Calculations on Fe3CuN (space group Pm-3m) with DFT (r2SCAN) yield a shear modulus of 40 GPa.
Calculations on barium hexafluorozirconate (BaZrF6) (space group Cmme) with MS1 yield a volume of 15 Å³ per atom. Experimentally, it has a volume of 15.02 Å³/atom (293 K, diffraction).
With DFT (r2SCAN), we obtain for Ni9S2Sn2 (space group I-4m2) a states at the Fermi level of 0.53 per eV per atom.
With DFT (r2SCAN), we obtain for CaCu2Zn4 (space group I4/mmm) a shear modulus of 43.3 GPa, a Young's modulus of 112 GPa, a Poisson ratio of 0.29, a density of 6.69 g/cm³, a hydrostatic bulk modulus of 88.2 GPa and a universal anisotropy index of 0.36.
Calculations on La2Ni2Cu3 (space group C2/m) with DFT (r2SCAN) yield a quadrupole coupling size (Ni) of 19.3 MHz and a highest NQR line (Ni) of 9.77 MHz.
With DFT (PBEsol), we obtain for Nb7P8Ta (space group Cmm2) a bulk modulus of 205 GPa.
Calculations on melt-quenched amorphous Si0.06Se0.94 with DFT (r2SCAN) (remark: a learned potential made the glass) yield a static dielectric constant of 7.947.
With DFT (r2SCAN), we obtain for a F6GaRu(11-20) slab (space group R-3) (2 F termination above F) a surface energy of 0.7 J/m².
Calculations on Cl3ISn2 (space group C2/m) with DFT (r2SCAN) yield a r2SCAN gap without the coupling of 2.65 eV.
With HSE06+D3(BJ), we obtain for BrClFGeH3 (space group Pnma) (remark: doubtful) an electron effective mass of 2.17 electron masses.
Calculations on neutral interstitial As in scandium arsenide (ScAs) (space group P63/mmc) (32-atom cell, Sc-rich) with rSCAN (remark: doubtful: it includes the strain energy of another functional's geometry) yield a formation energy of 5.3 eV.
With DFT (r2SCAN), we obtain for BaCaGa2Si2 (space group P63/mmc) a nearest neighbours (Ga–Si) of 2.44 Å, a nearest neighbours (Ca–Ga) of 3.11 Å and a nearest neighbours (Ba–Si) of 3.43 Å.